DFT results

With HSE, we obtain for Na2Sc2SeTe3 in C2, No. 5 (with the lattice vectors of Na2Ga2SeTe3) a calculated band gap of 2.77 eV.
With GGA-PBEsol, we obtain for α-AlH3 (at a pressure of 5 GPa) a calculated band gap of 2.58 eV. In experiments on AlH3 (R-3c) at ambient pressure, the optical gap is 3.72 eV (powder, UV-vis diffuse reflectance absorption edge).
Calculations on the (100) face of GaAl2PAs2 in Immm, No. 71 (3.6-Å-thick slab) with LDA yield a calculated band gap of 0.21 eV.
Calculations on MgCu2VTe4 in I-42m, No. 121 with optB88-vdW yield a calculated band gap of 0.00 eV.
With r²SCAN, we obtain for RbHIF7 in P-1 a calculated band gap of 5.42 eV.
Calculations on wurtzite MgTe in P63mc, No. 186 (at a pressure of 1 GPa) with HSE yield a calculated band gap of 3.43 eV. As measured, MgTe (β, wurtzite, P63mc) at ambient pressure has a band gap of 3.49 eV (direct).
Calculations on K4CdP2 in R-3m, No. 166 with HSE yield a calculated band gap of 1.52 eV.
With LC-ωPBE, we obtain for Sc2S3 in Fddd (-1.6% uniaxial strain along [001]) a calculated band gap of 6.56 eV. When unstrained Sc2S3 (Fddd) is measured, the band gap is 2.53 eV (powder, diffuse reflection spectroscopy).
Calculations on CuMg2(PO4)2 in P-1 with HSE yield a calculated band gap of 4.19 eV.
With HSE, we obtain for Cs4Zn2PbGe in Amm2 a calculated band gap of 0.72 eV.
Calculations on Ag2CuAl in P4mm, No. 99 with GGA-PBEsol yield a calculated band gap of 0.00 eV.
With HSE, we obtain for PbZn2F6 in P-31m, No. 162 a calculated band gap of 5.68 eV.
With HSE, we obtain for FeCuSb in C2/m a calculated band gap of 0.00 eV.
With DD-r2SCANH, we obtain for Li2Ba2AsBi in Amm2 a calculated band gap of 1.37 eV.
With HSE, we obtain for AgCuCdSiSe4 in I-4 a calculated band gap of 1.41 eV.
With HSE06 with spin-orbit coupling, we obtain for Bi3(TeO6)(BO3) in P63, No. 173 (structure from r2SCAN relaxation) a calculated band gap of 3.58 eV.
Calculations on NaCl-type WN with r²SCAN yield a calculated band gap of 0.00 eV.
Calculations on L12 VCo3 with r2SCAN+SOC yield a calculated band gap of 0.00 eV.
Calculations on the (010) face of Ag2HgGeSe3Te in Cm, No. 8 (4.2-Å-thick slab) with HSE yield a calculated band gap of 2.48 eV.
Calculations on Na5Zr2F13 in C2/m, No. 12 with GW (G0W0@r2SCAN) yield a calculated band gap of 11.31 eV.
With r²SCAN, we obtain for ZrTi2S in Cmcm a calculated band gap of 0.00 eV.
With r2SCAN+D3(BJ)-ATM+SOC, we obtain for W2N3 in P63/mmc (at 6 GPa) a calculated band gap of 0.00 eV.
With r²SCAN, we obtain for Pt5Ga3 in Pbam (-2% uniaxial strain along [001]) a calculated band gap of 0.00 eV.
With HSE, we obtain for KBaAsS4 in P21/m, No. 11 a calculated band gap of 2.92 eV.